Compound & Space group & System & Functional & Remark & Result & observed \\
\hline
SrMgZnSi2 & I-4 & - & DFT (r2SCAN) & - & D_calc 3.752 g/cm³; average nearest-neighbour interatomic distance 2.673 angstrom; unit-cell edge length a 6.244 angstrom; lattice parameter c 21.20 angstrom & - \\
β-silicon nitride & - & complex formed by aluminum replacing silicon and carbon replacing silicon & hybrid DFT (HSE06) & the host may rearrange around Al_Si–C_Si(+1) & complex binding energy for Al_{Si}⁰ + C_{Si}⁺¹ ⇌ (Al_{Si}–C_{Si})⁺¹ (energy released on pairing) 0.63 eV & - \\
CuNb2Sb3 & P-4m2 & - & PET-MAD-S 1.6 (machine-learned potential) & - & lowest Γ-point phonon frequency excluding acoustic modes (imaginary reported as negative) 88.11 cm^-1 & - \\
CdGa6GeAs8 & Imm2 & (112) surface & DFT (r2SCAN) & - & surface energy σ 0.6 J/m² & - \\
trigonal Ca6Sn2O & P-3m1 & - & MACE-MPA-0 (machine-learned potential) & - & lowest Γ-point phonon frequency excluding acoustic modes (imaginary reported as negative) 61.61 cm^-1 & - \\
NiGa2S4 & C2 & - & DFT (r2SCAN) & - & nickel electric field gradient (V_zz) 6.85 ×10²¹ V/m²; EFG asymmetry parameter η at the Ni site 0.72; magnitude of e²qQ/h at the Ni site 26.8 MHz; highest pure quadrupole resonance frequency of nickel 14.5 MHz & - \\
CsAlC2S2O4 & P-1 & - & DFT (r2SCAN) & - & hole effective mass (harmonic mean over directions) 1.815 m_e; maximum zone-centre phonon frequency ω_max of the modelled cell 1474 cm^-1 & - \\
trigonal HfTi3Sb2As2 & P3m1 & - & DFT (r2SCAN) & - & mean atoms-in-molecules (AIM) basin volume for Hf 14.8 Å3; mean atoms-in-molecules (AIM) basin volume for Ti 11.0 Å3; mean atoms-in-molecules (AIM) basin volume for Sb 30.2 Å3; mean atoms-in-molecules (AIM) basin volume for As 24.9 Å3 & - \\
LiFeV(PO4)2F2 & P1 & - & r2SCAN+U & - & 2p orbital population per O atom (occupied states) 5.0; centre of gravity of the occupied O 2p states with respect to the top of the valence band -3.34 eV; 2p orbital population per F atom (occupied states) 5.6; centre of gravity of the occupied F 2p states with respect to the top of the valence band -4.47 eV & - \\
CsCl-type plutonium monotelluride & - & - & hybrid DFT (HSE06) & - & calculated spin-resolved band gap (one channel) 1.22 eV & - \\
NbZn3/4H-SiC(0001) interface & - & - & DFT (r2SCAN) & - & γ_int 1.72 J/m² & - \\
monoclinic pentavanadium octasulfide (1 0 0) & C2/m & terminated by VS2 over VS2, from the bulk band edges & DFT (r2SCAN) & - & surface ionization potential (IP) 5.6 eV & - \\
orthorhombic gallium vanadate & Cmcm & hydrogen in an interstitial position & r2SCAN with HSE06 band edges & - & full width at half maximum of the emission band at 300 K for hole capture at charge 0 0.68 eV & - \\
tetragonal MgBeSn2P4 & I-4 & - & r2SCAN + SOC & - & thermopower S (undoped, a direction, 900 K) -207 μV/K; S_c (undoped, 900 K) 359 μV/K & - \\
monoclinic KLiMgO2 & C2/m & - & DFT (r2SCAN) & - & energy above the convex hull 11 meV/atom; cohesive energy per atom 4.09 eV/atom; D_calc 2.63 g/cm³ & - \\
orthorhombic TlAlSiO4 & Pnma & phosphorus replacing silicon & hybrid DFT (HSE06) & - & (+1/0) thermodynamic transition level above the valence band edge 4.78 eV; (+1/0) thermodynamic transition level below the conduction band edge 0.04 eV & - \\
tetragonal SrRhZn (1 0 0) & P4/nmm & 6.7-Å-thick slab & r2SCAN+rVV10+SOC & - & average DOS within approximately ±0.2 eV of the Fermi level 0.368 states/eV per atom & - \\
C10H14NO5P & P21 & - & r2SCAN+rVV10 & - & H–O nearest-neighbor distance 1.00 angstrom; H–N nearest-neighbor distance 1.02 angstrom; C–H nearest-neighbor distance 1.08 angstrom; C–O nearest-neighbor distance 1.23 angstrom; minimum C–C interatomic distance 1.39 angstrom; P–O nearest-neighbor distance 1.50 angstrom & - \\
scheelite-type CaMoO4 & I41/a & - & DFT (r2SCAN) & - & volume per atom 13 Å^3/atom & volume 12.98 Å³/atom (diffraction) \\
tetragonal Sr2Zn4Sn3Ge & P-4m2 & - & DFT (r2SCAN) & - & interband contribution to ε_2 at 3 eV 21; interband contribution to ε_2 at 5 eV 5.1 & - \\
monoclinic LiNi2P3O10 & P2_1/m & - & r2SCAN+U & - & phonon cut-off frequency ν_max 1266 cm^-1; frequency of the highest longitudinal optical (LO) mode at the Γ point 1266 cm^-1; centroid of the phonon DOS 503 cm^-1; T_D derived from the average phonon frequency 965 K; largest phonon band gap 148 cm^-1; phonon zero-point energy E_ZP 93.5 meV/atom & - \\
tetragonal Ag3CuCl4 & I-42m & under biaxial strain of +2.4% in the (100) plane & DFT (r2SCAN) & without LO-TO splitting & top zone-centre optical mode 233 cm^-1 & - \\
monoclinic In2TeS4 & C2/m & carriers: both & HSE06 with spin-orbit coupling where it matters, over all directions & - & conduction-band effective mass 0.25 m_e & - \\
stillwellite-type calcium borophosphate & - & p-type transport & r2SCAN + SOC & - & maximum power factor divided by relaxation time at 300 K 20 ×10¹⁰ W/(m K² s); maximum power factor divided by relaxation time at 600 K 32 ×10¹⁰ W/(m K² s); maximum power factor divided by relaxation time at 900 K 37 ×10¹⁰ W/(m K² s) & - \\
tetragonal silicon diselenide & I-42d & - & HSE06, with r2SCAN's spin-orbit correction & - & calculated photodiode band gap 3.36 eV & - \\
orthorhombic SrGaO(BO3) & Pbam & - & DFT (r2SCAN) & - & volume per atom 15 Å^3/atom & SrGaO(BO3) (Pccn): volume 14.18 Å³/atom (diffraction) \\
GeSi3O8 & P3221 & - & DFT (r2SCAN) & signs depend on the cell's orientation & ionic contribution to the Pockels coefficient r11 -0.06 pm/V; ionic contribution to the Pockels coefficient r41 -0.15 pm/V & - \\
monoclinic Mg8YAg4 & C2/m & cadmium replacing magnesium (12-fold site), 1/16 substitution & DFT (PBEsol) & - & energy of substitution -0.2 eV & - \\
PdPtZn & I4mm & - & DFT (r2SCAN) & - & resistivity–mean free path product along the worst axis 11.1 ×10⁻¹⁶ Ω m² & - \\
hexagonal Mg4Ir2AlSi & P-6m2 & - & DFT (r2SCAN) & - & volume per atom 17 Å^3/atom & - \\
monoclinic Mg3FeSi2O8 & P2_1/c & - & r2SCAN+U & - & avg. Bader charge (Mg) 1.77 e; avg. Bader charge (Fe) 1.46 e; avg. Bader charge (Si) 3.30 e; avg. Bader charge (O) -1.67 e & - \\
monoclinic TlSeO2F & P2_1/m & - & hybrid DFT (HSE06) & - & calculated minimum direct band gap 3.88 eV; calculated band gap including spin-orbit coupling 3.72 eV; calculated direct gap E_g,dir with spin-orbit coupling included 3.85 eV & - \\